Computed values

According to r²SCAN, AgAu5Zn (space group P4/mmm) has an energy above hull of 33 meV/atom, a cohesive energy of 3.15 eV/atom, a states at Fermi level of 0.29 per eV per atom, an unenhanced Sommerfeld coefficient of 4.83 mJ/(mol K²), a density of 15.42 g/cm³ and a formation energy with spin-orbit coupling of -0.080 eV/atom.
At the r2SCAN, harmonic level, BaPd2P2 (space group I4/mmm) (element: Pd) shows a ratio of the lowest phonon gap's upper edge to its lower (1 if there is no gap) by r2SCAN of 1.05, a zero-point energy by r2SCAN of 25.9 meV per atom, a vibrational entropy at 298 K by r2SCAN of 204.5 J/(mol K), a mean frequency of Pd's vibrations by r2SCAN of 67 cm⁻¹, a mean force constant of Pd by r2SCAN of 35 N/m and a root-mean-square displacement of Pd along one axis at 0 K by r2SCAN of 0.0542 Å.
At the r²SCAN level, Na2AgNpSe4 (space group P2/m) shows a cohesive energy of 3.59 eV/atom, a states at Fermi level of 0.35 per eV per atom, an unenhanced Sommerfeld coefficient of 6.64 mJ/(mol K²), a density of 5.95 g/cm³ and a formation energy with spin-orbit coupling of -1.152 eV/atom.
At the r2SCAN+rVV10 level, amorphous As5Se46Te49 (remark: a learned potential made the glass) shows a vibrational entropy at 300 K of 5.79 k_B per atom and a zero-point energy of 19.9 meV/atom.
At the r²SCAN level, NdCdTl (space group P63/mmc) shows an energy above hull of 54 meV/atom, a states at Fermi level of 0.50 per eV per atom, an unenhanced Sommerfeld coefficient of 3.51 mJ/(mol K²), a density of 9.51 g/cm³, a net moment without 4f moments of 0.28 μB per formula unit and a formation energy with spin-orbit coupling of -0.456 eV/atom.
According to r²SCAN, Ta4PtSi (space group P4/mcc) has an energy above hull of 64 meV/atom, a cohesive energy of 7.54 eV/atom, a states at Fermi level of 0.87 per eV per atom, an unenhanced Sommerfeld coefficient of 12.30 mJ/(mol K²), a density of 15.59 g/cm³ and a formation energy with spin-orbit coupling of -0.536 eV/atom.
According to PET-OMAD-S (machine-learned potential), SnSi3 (space group Fmm2) has a lowest optical phonon at the zone centre (negative if imaginary) of 94.08 cm⁻¹, a mean linear thermal expansion coefficient at 300 K of 3.607 10⁻⁶/K, a mean Grüneisen parameter at 300 K of 0.491, a heat capacity at constant pressure at 300 K of 85.92 J/(mol K) and an entropy at 298.15 K of 107.20 J/(mol K).
According to PBEsol+DMFT, Sc4Rh2Ga (space group R-3m) has an electronic heat capacity coefficient γ of 10.500 mJ/(mol K²).
According to r2SCAN+U, NiTiTeO6 (space group P-31c) has a vibrational entropy (50 K) of 7.2 J/(mol K), a vibrational entropy (100 K) of 31.5 J/(mol K), a vibrational entropy (200 K) of 92.7 J/(mol K), a vibrational entropy (298 K) of 149.4 J/(mol K), a vibrational entropy (600 K) of 279.9 J/(mol K) and a vibrational entropy (1000 K) of 388.8 J/(mol K).
According to r2SCAN+rVV10, amorphous Zr75Al13Si12 oxide (remark: a learned potential made the glass) has a vibrational entropy at 300 K of 2.09 k_B per atom and a zero-point energy of 75.2 meV/atom.
At the r²SCAN level, NpB4 (neptunium tetraboride) (space group P4/mbm) shows an energy above hull of 0.0 meV/atom, a cohesive energy of 6.42 eV/atom, a states at Fermi level of 0.21 per eV per atom, an unenhanced Sommerfeld coefficient of 2.45 mJ/(mol K²), a density of 9.03 g/cm³ and a formation energy with spin-orbit coupling of -0.580 eV/atom.
At the r²SCAN level, MgPt2Zn (space group P4/mmm) shows an energy above hull of 5 meV/atom, a cohesive energy of 4.41 eV/atom, a states at Fermi level of 0.22 per eV per atom, an unenhanced Sommerfeld coefficient of 2.04 mJ/(mol K²), a density of 13.46 g/cm³ and a formation energy with spin-orbit coupling of -0.739 eV/atom.
At the r²SCAN level, NiRh2Pt6 (space group C2/m) shows an energy above hull of 17 meV/atom, a cohesive energy of 5.56 eV/atom, a states at Fermi level of 1.15 per eV per atom, an unenhanced Sommerfeld coefficient of 24.48 mJ/(mol K²), a density of 18.16 g/cm³ and a formation energy with spin-orbit coupling of -0.041 eV/atom.
According to r2SCAN, quasi-harmonic to first order, at constant pressure, with the electrons' part, if any, β-cadmium diphosphide (CdP2) (space group P43212) has a heat capacity at constant pressure at 300 K by r2SCAN of 66.0 J/(mol K). When CdP2 (P43212) is measured, the heat capacity is 68.19 J/(mol K) (300 K).
At the r²SCAN level, Ru-1212 (Ru-1212) (Sr2GdCu2RuO8) (space group P4/mbm) shows a vibrational entropy (50 K) of 22 J/(mol K), a vibrational entropy (100 K) of 88 J/(mol K), a vibrational entropy (200 K) of 220 J/(mol K), a vibrational entropy (298 K) of 326 J/(mol K), a vibrational entropy (600 K) of 546 J/(mol K) and a vibrational entropy (1000 K) of 718 J/(mol K).
According to PBEsol+DMFT, TaNb2Ga (space group P4/mmm) has an electronic heat capacity coefficient γ of 4.760 mJ/(mol K²).